Computed values

Within HSE06, calcium iridium oxide (Ca4IrO6) [R-3c, No. 167] is found to have a maximum absolute local magnetic moment on Ir (atomic-sphere integration) of 0.50 μB. Experiment gives it an ordered moment of 0.42 μB (for Ir, taking the moments' arrangement from a calculation, at 4 K, by neutron diffraction, on a powder).
Within r²SCAN, intermetallic Sr2Ag2Zn3 [C2/m, No. 12] is found to have a width of the hyperbolic frequency range of 0.00 eV and a mean imaginary dielectric constant ε₂ due to interband transitions at wavelengths of 800 to 2500 nm of 35.
TiAl3 [Pmmm] was studied in SG4 (remark: doubtful), where its mean carrier speed at the Fermi energy equals 3.797 10⁵ m/s.
Within r²SCAN and r²SCAN+rVV10, MoO3 [Pc] (remark: signs depend on the cell's orientation) is found to have a linear electrooptic coefficient r42 (electronic only) of 2.24 pm/V, a linear electrooptic coefficient r62 (electronic only) of -2.93 pm/V, a linear electrooptic coefficient r33 (electronic only) of 2.46 pm/V, a linear electrooptic coefficient r53 (electronic only) of -3.03 pm/V, a linear electrooptic coefficient r23 (electronic only) of 2.37 pm/V and a linear electrooptic coefficient r13 (electronic only) of 1.75 pm/V.
C6H4Cl4GaNSTe [P-1, No. 2] was studied in r²SCAN+rVV10, where its mean Cl Bader volume equals 33.6 Å³.
hafnium platinum silicide (HfPtSi) [F-43m, No. 216] (under uniaxial strain of -2% in the [001] direction) was studied in HSE06, where its computed minimum direct energy gap equals 2.660 eV.
Within r²SCAN, cesium mercury cadmium telluride (Cs2HgCd3Te5) [P-1, No. 2] is found to have a volume of 40.7 Å^3/atom.
MgCrRh4In2 [P4/mmm] was studied in r²SCAN+SOC, where its magnetic anisotropy constant K equals 0.45 MJ/m³ and its MCA energy equals 0.34 meV per magnetic atom.